Computed values

In experiments on SrTiO3 (perovskite, Pm-3m), the band gap is 3.25 eV (indirect). We ran GW (G₀W₀@r²SCAN) on SrTiO3 (strontium titanate) (R3m) and found that its calculated band gap is 3.8 eV.

We ran r2SCAN meta-GGA on KLiTe (P4/nmm) and found that its net magnetic moment is 0.0 μB per atom.

When periclase (magnesium oxide) (under +3% shear between [001] and [110]) is calculated with PBE+D4, the mean electron effective mass is 0.35 electron masses.

When HfZr3N4 (P-6m2) is calculated with GGA-PBEsol, the elastic constant C33 is 552.0 GPa, the elastic constant C44 is 132.4 GPa, the Poisson's ratio (Hill average) is 0.244, the longitudinal speed of sound in a polycrystal is 7.360 km/s, the transverse speed of sound in a polycrystal is 4.280 km/s and the elastic Debye temperature is 622.8 K.

We ran r²SCAN+rVV10 on TlPaS3 (Pm-3m) and found that its bulk modulus is 72 GPa.

When T2-MgAl2C2 (P-3m1) is calculated with PBE0@PBE, the calculated smallest direct gap is 4.552 eV.

Experimentally, unstrained TiCu (P4/nmm) has a volume of 14.22 Å³/atom (diffraction). When gamma-TiCu (-2.4% isotropic strain within the (110) plane) is calculated with r2SCAN meta-GGA, the volume is 14 Å³ per atom.

When LiInHfBr6 (R3) (gap: HSE06, wavelength: 589, thickness: 500) is calculated with r²SCAN with independent particles and HSE06's gap, at long wavelengths, the long-wave refractive index by independent particles is 2.01 and the long-wave birefringence by independent particles is 0.095.

When the Pt overlayer on Ir(111) at a temperature of 40 °C and a pressure of 10000 Pa is calculated with RPBE (remark: counted from water less hydrogen), the energy of adsorbed O is 2.00 eV.

We ran r²SCAN+rVV10 on MnICl (Pmmn) and found that its exfoliation energy is 12.4 meV/Å².

We ran r2SCAN meta-GGA on AcRu3Si2 (P6/mmm) and found that its volume is 17 Å³ per atom.

When KAlO2 (potassium aluminate) (Pna21) is calculated with r2SCAN meta-GGA, the density is 2.80 g/cm³, the energy above competing phases is 6 meV/atom and the cohesive energy is 5.34 eV/atom.

We ran r2SCAN meta-GGA on TiO(SO4) (titanyl sulfate) (Pnma) (window: 120 400) and found that its strongest Raman line between 120 and 400 cm⁻¹ is 279 cm⁻¹, its scattering efficiency of the strongest Raman line between 120 and 400 cm⁻¹ is 729.8 10⁻⁹ per cm and steradian, its scattering efficiency of all the Raman lines between 120 and 400 cm⁻¹, longitudinal ones aside is 1284.2 10⁻⁹ per cm and steradian, its share of the strongest Raman line between 120 and 400 cm⁻¹ in the spectrum's area is 14 % and its highest vibration at Γ, without the longitudinal shift is 1222 cm⁻¹.

When ZrWN2 (P-6m2) is calculated with r2SCAN meta-GGA, the density of states within about 0.4 eV of the Fermi level is 0.357 states/eV per atom.

We ran r²SCANh on Li4Ba3Ti2N6 (C2/m) and found that its net magnetic moment is 0.0 μB per atom.

When BaMo6S8 (R-3) (ε_biax = +1.6% in the (0001) plane, all other strains zero) is calculated with GGA-PBEsol, the energy relative to the unstrained cell is 3.956 meV/atom and the mean in-plane stress, positive in tension is 1.986 GPa.

We ran r²SCAN+U+rVV10 on Ca4VO5 (R-3m) and found that its density is 3.78 g/cm³ and its energy above competing phases is 24 meV/atom.

We ran GGA-PBEsol on Hf2CB (R-3m) (lattice parameters set to Hf2CN values) and found that its resistivity at 300 K is 7 μΩ cm.

In experiments on ZrP (Fm-3m), the volume is 18.30 Å³/atom (diffraction). We ran DFT-LDA on rock-salt zirconium monophosphide and found that its volume is 18 Å³ per atom.

When alpha-lithium gallate is calculated with GGA-PBEsol, the rise of pressure for each kelvin at fixed volume and 300 K by PBEsol is 5.82 MPa/K.

We ran PET-MAD-S 1.6 (machine-learned potential) on KNa2Sb (Fm-3m) (at 6 GPa) and found that its mean lattice thermal conductivity at 300 K is 4.962 W/(m K) and its mean lattice thermal conductivity at 300 K with a single isotope of each element is 4.989 W/(m K).

We ran DFT-LDA on B2NP (P-4m2) and found that its lowest optical phonon at the zone centre (negative if imaginary) is 409.6 cm⁻¹.

When antifluorite Rb2Te (Fm-3m) is calculated with r2SCAN meta-GGA, the mean electron effective mass is 0.32 electron masses.

When Sn2ZnO3 (P-3m1) is calculated with SevenNet-l3i5 (machine-learned potential) (remark: without LO-TO splitting), the highest zone-center phonon frequency is 461 cm⁻¹.

We ran GGA-PBEsol on hexagonal close-packed zirconium and found that its density of states within about 0.2 eV of the Fermi level is 1.014 states/eV per atom, its mean Fermi velocity is 2.938 10⁵ m/s, its Drude plasma energy (mean over directions) is 4.147 eV, its Drude plasma energy (in the basal plane) is 3.959 eV, its Drude plasma energy (along c) is 4.499 eV and its resistivity times mean free path, ρλ (mean over directions) is 12.49 10⁻¹⁶ Ω m².

We ran r²SCAN+U+rVV10 on V2F7 (P21/c) and found that its density is 3.33 g/cm³.

We ran r2SCAN meta-GGA on HfTi3Al2 (P-6m2) and found that its net magnetic moment is 0.0 μB per atom.

When NaBeAs (P63/mmc) is measured, the density is 3.16 g/cm³ (Ni2In type, directly measured density). We ran r2SCAN meta-GGA on NaBeAs (P63/mmc) and found that its density is 3.17 g/cm³, its energy above competing phases is -126 meV/atom and its cohesive energy is 3.12 eV/atom.

We ran PET-MAD-S 1.6 (machine-learned potential) on Nb2Zr2CN (P4mm) and found that its elastic constant C44 is 81.40 GPa, its Poisson's ratio (Hill average) is 0.282, its longitudinal speed of sound in a polycrystal is 6.197 km/s, its transverse speed of sound in a polycrystal is 3.417 km/s and its elastic Debye temperature is 457.3 K.

When Y3Ge3Br2 (C2/m) is calculated with r²SCAN+rVV10, from the Fermi surface, the mean plasma frequency is 2.01 eV.

We ran HSE06 hybrid DFT on CsBiF6 (R-3) and found that its calculated least direct gap is 5.53 eV.

When CsCl-type TiRu (+1% isotropic strain within the (001) plane) is calculated with GGA-PBEsol, the resistivity at 300 K is 5 μΩ cm.